Computed values

tetragonal Rb2KCuF6 [I4/m] by r2SCAN -> V/N 17 Å³ per atom
hexagonal HfTiSnC [P6_3mc] by r2SCAN -> V/N 16 Å³ per atom
orthorhombic Sc2NiSn6 [Cmmm] by r2SCAN -> V/N 22 Å³ per atom
cubic RbTaI6 [F-43m] by r2SCAN+rVV10 -> V/N 45 Å³ per atom
face-centered cubic iridium by OFR2 -> V/N 14 Å³ per atom [measured: volume = 14.15 Å³/atom (diffraction)]
tetragonal Mg2YAu2 [I4/mmm] by HSE06 -> V/N 21 Å³ per atom
tetragonal CdPt5As [P4/mmm] by PET-OMat-S (machine-learned potential) -> V/N 17 Å³ per atom
tetragonal BaSrCa4P2Bi2 [P4mm], P4mm-ordered, unlike-pair fraction 100% by r2SCAN -> V/N 37 Å³ per atom
PtSi2 [Pnnm] by PBEsol -> V/N 16 Å³ per atom
epsilon-Ag3Sn by r2SCAN+rVV10 -> V/N 18 Å³ per atom [measured: volume = 18.49 Å³/atom (diffraction)]
tetragonal Zr2PtAl2 [P4/mbm] by r2SCAN -> V/N 18 Å³ per atom
rhombohedral As2SSe2 [R-3m] by PET-OMat-S+D3(BJ) (machine-learned potential) -> V/N 22 Å³ per atom
Bi2V3S6 [P63/mcm] by r2SCAN -> V/N 21 Å³ per atom
orthorhombic ScPtZn4 [Pmma] by r2SCAN -> V/N 16 Å³ per atom
monoclinic C12H10Hg [P2_1/c] by r2SCAN+rVV10 -> V/N 10 Å³ per atom [measured: volume = 10.42 Å³/atom (120 K, diffraction)]
hexagonal YbPtIn [P-62m] by r2SCAN -> V/N 22 Å³ per atom
triclinic C3H3KN10O2 [P-1] by r2SCAN+rVV10 -> V/N 11 Å³ per atom
rhombohedral BaPb2Sb2 [R-3m] by r2SCAN+rVV10 -> V/N 36 Å³ per atom
tetragonal TaTiW3 [I4mm] by r2SCAN+rVV10 -> V/N 16 Å³ per atom
tetragonal V2MoAu [P4/mmm] by r2SCAN -> V/N 15 Å³ per atom
LiBr [P42/mnm] by BLYP -> V/N 28 Å³ per atom [measured: LiBr (Fm-3m): volume = 20.81 Å³/atom (diffraction)]
cubic Sr2LuFeO6 [Fm-3m], under biaxial strain of +2% in the (001) plane by PBEsol (remark: not the ground state) -> V/N 13 Å³ per atom
rhombohedral NiAgAl2 [R3m] by vdW-DF2 -> V/N 16 Å³ per atom
monoclinic Mo2NiPd8 [C2/m] by r2SCAN -> V/N 15 Å³ per atom
Au2F [P4/nmm] by r2SCAN -> V/N 16 Å³ per atom
cubic Li2MgSi [F-43m] by WC -> V/N 16 Å³ per atom
tetragonal Ni2Pd2GeSi [P4/mmm], superlattice with a 2 + 2 repeat by r2SCAN -> V/N 14 Å³ per atom
VW [Pm-3m] by r2SCAN -> V/N 14 Å³ per atom
Li2SiS3 [Cmc21], at 6 GPa by r2SCAN -> V/N 17 Å³ per atom
Hg3ZnSe2Te2 [Pmm2] by r2SCAN -> V/N 31 Å³ per atom
tetragonal Ta2Ge [I4/mcm] by r2SCAN -> V/N 17 Å³ per atom
triclinic C6H2ClLi2N9 [P1] by r2SCAN+rVV10 -> V/N 10 Å³ per atom